BaCeN2 (P63/mmc, no. 194) by HSE => calculated least direct gap 1.64 eV, density 7.02 g/cm³, energy above competing phases -35 meV/atom
C13H12O3 (P21, no. 4) by r2SCAN+rVV10 => nearest neighbours (H–O) 0.98 Å, nearest neighbours (C–H) 1.08 Å, nearest neighbours (C–O) 1.23 Å, nearest neighbours (C–C) 1.34 Å
CuGeSiP3 (100) surface (Cm, no. 8), outermost layer CuP, subsurface SiP and, on the other side, outermost layer GeP, subsurface SiP by r²SCAN => mean surface energy 0.99 J/m², mean tensile surface stress averaged over directions 2.0 N/m
ZnFeNpO6 (P-31c) by HSE => sizes of the largest moments within atomic spheres (Fe) 4.08 μB
CdZnO2 (Pna21, no. 33) by r²SCAN => strongest infrared line 361 cm-1, strongest infrared line's intensity 648 km/mol, total infrared intensity 2192 km/mol, highest polar longitudinal frequency 538 cm-1
La15Ni8O32 (Cm, no. 8) by r²SCAN (remark: the magnetic order is undecided) => largest atomic moment 1.48 μB, magnetisation 0.14 T, size of the spin polarisation at Fermi level 100 %, lead of parallel spins over the best other order -8 meV per magnetic atom
Li5AmO5 (C2/m, no. 12) by r²SCAN => sizes of spin moments (with spin-orbit coupling, Am) 3.67 μB
GaSb (100) surface (I-4m2, no. 119), film thickness 13.6 Å by GGA-PBEsol => surface energy 0.51 J/m2
ErCu4Zn (F-43m, no. 216), cell parameters taken from ScCu4Zn by HSE => density of states within about 0.2 eV of the Fermi level 0.370 states/eV per atom, spin polarisation near the Fermi level -0.95 %, largest spin moment on one atom 3.020 μB
ordered V2In0.5Al0.5 (P4/mmm, no. 123) by r2SCAN with spin–orbit coupling => magnetic anisotropy constant 0.18 MJ/m³, magnetic anisotropy energy 0.026 meV per magnetic atom
SrGaAlS4 (P4/nbm, no. 125) by r²SCAN => mean electron mass 0.40 m_e
Ti3N2S (P63/mmc, no. 194) by r²SCAN => plasma frequency 3.08 eV, rms Fermi velocity 3.53 ×10⁵ m/s, resistivity times mean free path 19.4 ×10⁻¹⁶ Ω m², lowest plasma frequency 2.87 eV, highest plasma frequency 3.47 eV, resistivity times mean free path along best axis 16.2 ×10⁻¹⁶ Ω m²
rock-salt CdO(100)/SiO2(100) (P41212) heterojunction by r2SCAN+rVV10 with HSE06 band edges => valence offset (film less substrate) 1.58 eV, conduction offset (film less substrate) -5.10 eV
BaSrCo2O6 (P-6m2, no. 187) by r2SCAN+U => energy above hull 21 meV/atom, density 5.77 g/cm³
HgGa2Te2S2 (C2) by HSE => calculated band gap 1.56 eV
TiFe2B2 (I4/mmm) by r²SCAN => net moment 0.78 μB/atom
Ti5Si2Bi2 (Cmce) by r²SCAN => mean Bader charge (Ti) 1.18 e, mean Bader charge (Si) -1.73 e, mean Bader charge (Bi) -1.21 e
HfSiO4 (I41/amd, no. 141), V_{Hf}–H_{i} by HSE (remark: v_Hf–H_i(-5) may not be converged) => transition level above valence band (-3/-5) 6.77 eV, transition level below conduction band (-3/-5) 0.47 eV
Rb2Ba6Sb5HO (I4/mcm, no. 140) by r2SCAN+rVV10 => electron density of states mass 4.7 m_e, effective density of conduction states at 300 K 2.6e+20 per cm³, distance to the next conduction band 0.00 eV, hole mass 0.67 m_e, hole density of states mass 1.6 m_e, effective density of valence states at 300 K 5.1e+19 per cm³
Zn6Ga8Sn (R-3) by r²SCAN => electrons per atom (filled shells, Zn 3d) 10, band centre from the Fermi level (filled shells, Zn 3d) -7.81 eV, electrons per atom (filled shells, Ga 4s) 1.3, band centre from the Fermi level (filled shells, Ga 4s) -6.09 eV, electrons per atom (filled shells, Ga 4p) 2.4, band centre from the Fermi level (filled shells, Ga 4p) -4.13 eV
TlAlSe2 (I4/mcm, no. 140) by r2SCAN+rVV10 => electrons per atom (filled shells, Tl 6s) 1.8, band centre from the valence band top (filled shells, Tl 6s) -4.45 eV, electrons per atom (filled shells, Tl 6p) 1.0, electrons per atom (filled shells, Al 3p) 1.6, electrons per atom (filled shells, Se 4p) 4.6, band centre from the valence band top (filled shells, Se 4p) -2.25 eV
ScNiPtSn (F-43m, no. 216) by r²SCAN => plasma frequency 4.67 eV, rms Fermi velocity 5.06 ×10⁵ m/s, resistivity times mean free path 11.9 ×10⁻¹⁶ Ω m²
Zr5Te6 (P-3m1, no. 164), P_{Te} (site 3 of 3), 1/18 substitution by HSE => density of states within about 0.4 eV of the Fermi level 0.388 states/eV per atom
MgHfRh2 (P4/mmm, no. 123) by r²SCAN => wavelength (dip in reflectance) 400 nm, reflectance (dip in reflectance) 36 %
SrNi5Sn2 (Immm) by r²SCAN => field gradient Vzz (Sr) 5.14 ×10²¹ V/m², field gradient's asymmetry (Sr) 0.67, quadrupole coupling size (Sr) 37.9 MHz, highest NQR line (Sr) 6.09 MHz, field gradient Vzz (Sn) -11.0 ×10²¹ V/m², field gradient's asymmetry (Sn) 0.67
LaFeO3 (R-3c, no. 167) by GGA-PBEsol => volume 11.3 Å³/atom; vs measured: LaFeO3 (Pnma): volume = 12.11 Å³/atom (diffraction)
NbSiC2 (P3m1) by PET-OMat-S (machine-learned potential) => volume 12.5 Å³/atom
TiRu2NiAl2 (Cmmm, no. 65), cell parameters taken from TiRu2RhAl2 by GGA-PBEsol => lowest optical phonon at the zone centre (negative if imaginary) 146.9 cm⁻¹
Sc5Pt4Ge6 (Immm, no. 71) by r²SCAN => calculated band gap 0.00 eV
spessartine garnet Mn3Al2Si3O12 by r2SCANh => spin moment of Mn 4.35 μB
Sc4Ti2Ge3C3 (C2/c) by r²SCAN => states at the Fermi level per eV per atom of its element (Sc 3d) 0.60, states at the Fermi level per eV per atom of its element (Ti 3d) 0.73, states at the Fermi level per eV per atom of its element (Ge 4s) 0.010, states at the Fermi level per eV per atom of its element (Ge 4p) 0.24, states at the Fermi level per eV per atom of its element (C 2p) 0.044
ordered Hf0.8Ti0.2N (110) surface (I4/m, no. 87), outermost layer HfN, subsurface TiN by r²SCAN => work function 2.55 eV